Computed values

| compound | symmetry | system | functional | result | measured |
|---|---|---|---|---|---|
| cubic perovskite SrNbO₃ | - | (210)-oriented surface, top layer NbO₂, then SrO | r2SCAN | work function 3.42 eV | - |
| CsPb(CO3)F | P-6m2 | - | r2SCAN | nearest neighbours (C–O) 1.29 Å; nearest neighbours (Pb–F) 2.49 Å; nearest neighbours (Cs–O) 3.10 Å | - |
| trigonal YCu₃S₃ | P3̄1m, #162 | electron carriers | HSE06 + spin-orbit coupling | Seebeck coefficient at 600 K (doping 1e+18 per cm³) -705 μV/K; Seebeck coefficient at 600 K (doping 1e+19 per cm³) -507 μV/K; Seebeck coefficient at 600 K (doping 1e+20 per cm³) -312 μV/K; Seebeck coefficient at 600 K (doping 1e+21 per cm³) -140 μV/K | - |
| P4/nmm BiOCl(001) on P63/mmc WS2(0001) | - | - | r2SCAN+rVV10 with HSE06 band edges | valence offset (film less substrate) -2.81 eV | - |
| hexagonal gadolinium indate | - | - | PBEsol | largest longitudinal e 0.05 C/m²; largest longitudinal d 0.5 pC/N; largest shear d 0.7 pC/N; size of hydrostatic d 0.2 pC/N; largest longitudinal g 4.4 mV m/N; largest thickness coupling k2 0.0 % | - |
| rhombohedral Ag₂Cu₃Al₃ | R32, #155 | - | PBEsol | lowest optical phonon at the zone centre (negative if imaginary) 51.69 cm⁻¹ | - |
| triclinic Ba₃TiTa₂O₉ | P1̄, #2 | - | HSE06 | sizes of the largest moments within atomic spheres (Ti) 1.08 μB | - |
| monoclinic RbGeBr₂I | P2₁/m, #11 | neutral Vac_I defect, 30-atom cell | r2SCAN | calculated widest gap near the Fermi level 1.995 eV; calculated gap between filled and empty levels 0.977 eV | - |
| monoclinic ZnBe₂Cl₆ | C2/c, #15 | - | r2SCAN | calculated least direct gap 5.69 eV | - |
| C | Fd-3m | Gd on C's site | DD-RSH-CAM | zero phonon line (electron capture at charge 0) 3.02 eV; mean phonon energy (electron capture at charge 0) 68 meV; emission width at 300 K (electron capture at charge 0) 0.41 eV | - |
| tetragonal Sr₅Cu₂O₈ | P4/mnc, #128 | - | r2SCANh | net magnetic moment 0.00 μB/atom | - |
| tetragonal ZrV₂Al₄ | I4/mmm, #139 | - | r2SCAN | states at the Fermi level per eV per atom of its element (Zr 4d) 0.75; states at the Fermi level per eV per atom of its element (V 3d) 0.31; states at the Fermi level per eV per atom of its element (Al 3p) 0.077 | - |
| Tutton salt Cs₂Cr(SO₄)₂·6H₂O | - | - | r2SCAN+U | distance to the next valence band of its spin 0.00 eV | - |
| hexagonal ZrTiCr₂Ge₂ | P6̄2m, #189 | double counting: fixed, bands: pbesol, kelvin: 600 | PBEsol+DMFT at 600 K with a fixed double counting, paramagnetic | paramagnet's gap by DMFT 0.0 eV; mass enhancement by DMFT 3.34; electronic heat capacity coefficient γ by DMFT, per formula unit 92.5 mJ/(mol K²); lasting local moment by DMFT 1.98 μB; instantaneous local moment by DMFT 2.79 μB | - |
| monoclinic BaIn₂O₄ | P2₁/c, #14 | - | HSE06 | calculated band gap 2.71 eV | band gap 2.8 eV (monoclinic, powder, diffuse reflectance) |
| orthorhombic Sr₂Pd₃Si₅ | Ibam, #72 | - | r2SCAN | states at the Fermi level 0.32 per eV per atom | - |